Q: What does r²SCAN give for TlTc(SO4)2 [R-3]?
A: The distance to the convex hull is 21 meV/atom, the cohesive energy (E_coh) is 4.46 eV/atom, the density is 4.85 g/cm3 and the ΔE_f with SOC is -1.361 eV/atom.

Task: estimate the PBEsol+D3(BJ) result for tetragonal ordered Ga0.25Al0.75N [P-4m2, No. 115] (-2.4% biaxial strain in the (001) plane).
Answer: calculated electronic band gap 2.99 eV
As measured, Ga0.25Al0.75N (alloy, wurtzite, P63mc) has a band gap of 5.25 eV (film, 300 K, deep-UV photoluminescence).

Q: What does r2SCAN with HSE06 band edges give for S-site N (N_S) in tetragonal GaHg2CuS4 [I-4, No. 82]?
A: The (0/−) charge transition level above the VBM is 0.02 eV and the (0/−) charge transition level below the CBM is 0.95 eV.

Q: What does r2SCAN+rVV10 give for a Pb(111) contact to 1L-PtS2?
A: The unrelaxed work of adhesion is 0.560 J m-2, the interlayer spacing at the contact is 2.82 Å, the WF of the contact is 3.93 eV and the vacuum level shift on adding the 2D layer is 1.12 eV.

Task: estimate the r²SCAN result for cubic AlPtGe [F-43m, No. 216].
Answer: DOS(E_F) (with SOC) 0.32 per eV per atom

Task: estimate the r2SCAN+U+rVV10 result for orthorhombic MoCoPoO6 [P21212, No. 18].
Answer: magnitude of e²qQ/h at the Mo site 6.00 MHz, Mo NQR frequency ν_NQR (highest line) 1.79 MHz, electric field gradient V_zz at Po 75.4 ×10²¹ V/m² and Po-site field-gradient asymmetry parameter 0.97

Task: estimate the r2SCAN+rVV10 result for Ba2CaGa2As4 [C2/m].
Answer: bulk modulus 46 GPa

Q: What does r²SCAN give for rhombohedral NiMn3Hf2 [R-3m, No. 166]?
A: The average QTAIM atomic volume of Hf is 15.8 Å^3, the average QTAIM atomic volume of Mn is 15.0 Å^3 and the average QTAIM atomic volume of Ni is 16.2 Å^3.

Q: What does r²SCAN give for orthorhombic Zn2Ag9La3 [Immm, No. 71]?
A: The atomic volume is 21.6 Å3/atom.

Task: estimate the r²SCAN result for YCo4Si [P-6m2].
Answer: elastic tensor component C11 215 GPa, elastic tensor component C12 106 GPa, elastic tensor component C13 107 GPa, elastic tensor component C33 272 GPa and elastic tensor component C44 78.2 GPa

Q: What does r2SCAN+rVV10 give for triclinic C34H30N4O2 [P-1, No. 2]?
A: The mean Bader charge on carbon atoms is 0.14 e, the mean Bader charge on hydrogen atoms is 0.11 e, the mean Bader charge on oxygen atoms is -1.24 e and the mean Bader charge on nitrogen atoms is -1.32 e.

Q: What does r2SCAN+rVV10 give for V(110) deposited on YAlO3(100) (remark: this method failed a lab check: a work of adhesion's change between two substrates)?
A: The work of separation W_sep is 2.45 J m-2, the min(W_sep, 2γ_metal) is 2.45 J m-2 and the contact angle is 99.4 °.

Task: estimate the r2SCAN+rVV10 shifted to the HSE06 gap result for orthorhombic SrNa4Br6 [Cmcm, No. 63].
Answer: direct-transition absorption onset at α = 1 × 10⁴ cm⁻¹ 5.52 eV, calculated absorption edge offset above E_g 0.11 eV, direct-transition absorption onset at α = 10 × 10⁴ cm⁻¹ 6.24 eV, α at 589 nm (direct transitions only) 0.00 per μm and theoretical maximum power conversion efficiency of a 0.5 μm thick solar cell from direct absorption 0.0 %

Task: estimate the MACE-MPA-0 (machine-learned potential) result for rhombohedral Cu6SrF8 [R-3, No. 148] (+1.5% biaxial strain in the (0001) plane).
Answer: atomic volume 13.2 Å3/atom

Q: What does HSE give for trigonal GeSn2S2Se4 [P3m1, No. 156] (remark: doubtful: it includes the strain energy of another functional's geometry)?
A: The formation energy is -0.29 eV/atom.

Task: estimate the r²SCAN result for orthorhombic Sc2OSe2 [Ibam, No. 72].
Answer: electron effective mass for density of states calculations 0.61 m₀, conduction band effective density of states N_c at 300 K 1.2e+19 cm⁻³, CB1–CB2 separation 1.31 eV, hole eff. mass 0.33 m₀, m_h* (DOS) 0.35 m₀ and N_v at 300 K 5.3e+18 cm⁻³

Task: estimate the PET-OMAD-S+D3(BJ) (machine-learned potential) result for CsIBr2 [R-3m].
Answer: elastic constant C44 5.71 GPa, VRH Poisson's ratio 0.286, longitudinal sound velocity v_l (polycrystalline) 2.231 km/s, shear sound speed (polycrystalline) 1.221 km/s and elastic Debye temperature θ_D 123.8 K

Task: estimate the HSE result for orthorhombic Cu2BaS2(210) surface (S-terminated, with S and Ba beneath, from the bulk band edges).
Answer: surface ionization potential 4.73 eV

Q: What does r²SCAN give for tetragonal ZnNi2Mg2 [P4/mbm, No. 127]?
A: The nickel 3d occupation number per atom is 9.1, the centroid of the occupied Ni 3d PDOS (E_F = 0) is -1.91 eV, the zinc 3d occupation number per atom is 10 and the centroid of the occupied Zn 3d PDOS (E_F = 0) is -7.42 eV.

Task: estimate the MACE-MPA-0+D3(BJ) (machine-learned potential) result for rhombohedral Hf4Te3SeH4I4 [R3m, No. 160].
Answer: formation energy -0.98 eV/atom

Q: What does PET-MAD-S 1.6 (machine-learned potential) give for rhombohedral AuPtLa2 [R3m, No. 160]?
A: The atomic volume is 28.7 Å3/atom.

Task: estimate the r²SCAN result for monoclinic TiSiO4 [P2/c, No. 13].
Answer: min. optical phonon freq. at Γ (imag. as negative) 182.4 1/cm

Q: What does r2SCAN+rVV10 with HSE06 band edges give for Pm-3m RbCaF3(110) on I-42d CuInS2(110)?
A: The valence band offset of RbCaF3 with respect to CuInS2 is -4.94 eV and the conduction band offset of RbCaF3 with respect to CuInS2 is 2.59 eV.

Task: estimate the r2SCAN+U result for monoclinic V2Ti3O9 [C2/c, No. 15].
Answer: total magnetic moment per atom 0.00 μ_B/atom